DFT results

formula; symmetry; case; method; result; experiment
hexagonal Lu; P6₃/mmc, No. 194; at 1.5 GPa; GGA-PBEsol; mean atomic volume 26.8 A^3/atom; Lu (P63/mmc) at ambient pressure: volume 29.69 Å³/atom (diffraction)
cubic RbAu intermetallic; Pm3̄m, No. 221; -; r²SCAN; "theoretical density 6.82 g cm⁻³; cohesive energy 2.39 eV atom⁻¹"; density 6.78 g/cm³ (CsCl type)
RbLiFe2O4; P-62c; -; r²SCAN; "site magnetic moment (max.) 3.49 μ_B; magnetization 0.00 T; min(E_non-FM) − E_FM -451 meV per magnetic atom"; -
BaNi2Al9; P6/mmm; -; r²SCAN; total magnetic moment per atom 0.00 μB/atom; -
InTlS₂-III; P6₃/mmc, No. 194; -; GW (G₀W₀@PBE); calculated VBM–CBM gap 0.58 eV; InTlS2 (C2/c): band gap 2.2 eV (indirect)
cubic BAs; F4̄3m, No. 216; +2.4% uniaxial strain along [111]; HSE06@PBE; calculated minimum direct energy gap 3.638 eV; unstrained BAs (zinc blende, F-43m): smallest direct gap 4.12 eV (300 K, spectroscopic ellipsometry)
monoclinic niobium sulfide (NbS₃); P2₁/m, No. 11; -; optB86b-vdW; exfoliation energy 28.5 meV/Å^2; -
rhombohedral barium osmium oxide (BaOsO₅); R32, No. 155; (011̄2) facet; r2SCAN+rVV10; surface energy σ 0.33 J m⁻²; -
beta1-NiZn; P4/mmm; element: Zn; PET-OMAD, harmonic (on a structure that the potential relaxed and DFT didn't); "wavenumber of the lowest-lying q = 0 optical phonon computed with an ML potential (negative for an unstable mode) 219 cm-1; highest zone-centre mode wavenumber from an ML force field neglecting LO/TO splitting 264 cm-1; lowest cell-doubling zone-boundary phonon frequency (MLIP, imaginary modes shown as negative) 89 cm-1; largest imaginary phonon frequency from a machine-learning potential (given as negative, 0 if none) 0 cm-1; MLIP maximum phonon frequency 279 cm-1; average phonon frequency from a machine-learning interatomic potential 185 cm-1"; -
orthorhombic AlAsSe₃; Cmc2₁, No. 36; -; r2SCAN+rVV10; total magnetic moment per atom 0.00 μB/atom; -
Al₂Ti₅C₃ MAX phase; -; -1% biaxial strain in the (0001) plane; MACE-MPA-0 (machine-learned potential); mean atomic volume 13.0 A^3/atom; -
cubic lithium copper hafnium telluride (LiCu₃HfTe₄); P4̄3m, No. 215; -; HSE; calculated VBM–CBM gap 2.27 eV; -